CsPbF3 (space group No. 160) by DFT (r2SCAN) -> electronic permittivity 2.84
NaVWO6 (space group No. 46) by hybrid DFT (HSE06) -> computed least direct gap 3.60 eV
ZrTiAs (space group No. 139) by PBEsol+DMFT at 600 K with a fixed double counting -> magnetic ions' share of the states at the poorer edge of the gap by DMFT, taken as 0 if there is no gap or a wide band sets it 0.0 %
ordered Ga0.5Al0.5N (space group No. 123), -1.2% (001) biaxial strain by DFT (PBEsol) -> lattice constant a 2.891 Å, lattice constant c 4.186 Å, density 5.920 g/cm³, mean distance to the nearest neighbour 2.044 Å, shortest distance from Ga to its first shell of neighbours 2.044 Å, longest distance from Ga to its first shell of neighbours 2.093 Å
PbBi12O20 sillenite by DFT (r2SCAN) -> energy of formation -1.25 eV per atom
BrF5 (space group No. 36) by r²SCAN+rVV10 -> density 3.39 g/cm³, energy above competing phases 6 meV/atom, cohesive energy 2.02 eV/atom [experimental value: density = 3.09 g/cm³ (212 K)]
CdZn2Te3 (space group No. 119) by vdW-DF-C09 -> volume 31.0 Å³ per atom
beta-SiC, +2% strain applied along the [110] axis by DFT (PBEsol) -> lowest optical phonon at the zone centre (negative if imaginary) 764.9 cm⁻¹
TiP-type ZrAs (space group No. 194) by r²SCAN+rVV10 -> highest plasma frequency 3.23 eV, ratio of the highest to the middle plasma frequency 1.0
CsMoCl4 (space group No. 123) by r²SCAN+U+rVV10 -> energy of formation -1.55 eV per atom
LiNbO3-type FeGaO3 by DFT (r2SCAN) -> volume 9.8 Å³ per atom
K2NaVO4 (space group P21/m) by DFT (r2SCAN) -> energy of formation -2.38 eV per atom
Sc2SbS3I3 (space group No. 11) by r²SCAN+D4 -> net moment 0.00 μB per atom
ZrO2 (space group No. 60) by hybrid DFT (HSE06) -> computed band gap 5.97 eV [experimental value: ZrO2 (P21/c): band gap = 5.5 eV]
ZrVW (space group P3m1) by DFT (PBE) -> bulk modulus 174 GPa
Pd5SnAs (space group No. 123) by DFT (r2SCAN) -> density 10.60 g/cm³, energy above competing phases -30 meV/atom, cohesive energy 4.28 eV/atom, states at Fermi level 0.53 per eV per atom
Ca3NGe (space group No. 221) by PET-OMAD-S (machine-learned potential) -> bulk modulus 58 GPa
Ti2Mn2BeSi (space group No. 12) by DFT (r2SCAN) -> largest atomic moment 2.50 μB, magnetisation 0.40 T, size of the spin polarisation at Fermi level 26 %
Ba3ZrSn2O9 (space group No. 123), +1.2% (001) biaxial strain by DFT (PBE) -> static permittivity 37.4
Mg2NiAgSb2 (space group No. 115) by DFT-LDA (remark: doubtful: the cell and its end members may not have kept one structure) -> energy of mixing from MgNiSb and MgAgSb in the F-43m structure -3.428 meV/atom
Li2MoAgB4 (space group No. 187) by anisotropic Eliashberg theory in PBEsol -> superconducting temperature by anisotropic Eliashberg theory 1.8 K
Ti3Ni3Si2B (space group P-62m) by DFT (PBE) -> energy of formation -0.70 eV per atom
LiAg (space group No. 187) by DFT (r2SCAN) -> density 5.86 g/cm³, cohesive energy 2.34 eV/atom, states at Fermi level 0.306 per eV per atom [experimental value: LiAg (CsCl type, Pm-3m): density = 5.99 g/cm³]
LiTaS3 (space group C2/m) by DFT (r2SCAN) -> volume 17.6 Å³ per atom